{"formula": "rock-salt ZnO", "sg": "Fm-3m", "xc": "HSE06+D3(BJ)", "atomic volume [Å3/atom]": 9.5, "experiment": "ZnO (P63mc): volume = 11.90 Å³/atom (293 K, diffraction)"}
{"formula": "tetragonal CaIr2GaSi", "sg": "P4/nmm", "case": "193Ir Mössbauer spectroscopy", "xc": "r²SCAN", "site-averaged isomer shift δIS (rel. to Ir metal) [mm/s]": 0.71}
{"formula": "zircon-type hafnium silicate", "case": "hydrogen-silicon pair (H_i–Si_Hf)", "xc": "r²SCAN", "E_bind for Si_Hf⁺ + H_i⁺ -> (Si_Hf-H_i)²⁺ (energy cost of separating the pair) [eV]": 0.73, "E_bind for Si_Hf⁰ + H_i⁺ -> (Si_Hf-H_i)⁺ (energy cost of separating the pair) [eV]": 1.04, "E_bind for Si_Hf⁰ + H_i⁻ -> (Si_Hf-H_i)⁻ (energy cost of separating the pair) [eV]": 2.55}
{"formula": "2H-tungsten diselenide", "case": "selenium divacancy (V_Se–V_Se)", "xc": "HSE06", "remark": "at or just beyond a band edge in HSE06", "(-/2-) charge transition level above the VBM [eV]": 1.50, "(-/2-) charge transition level below the CBM [eV]": -0.06}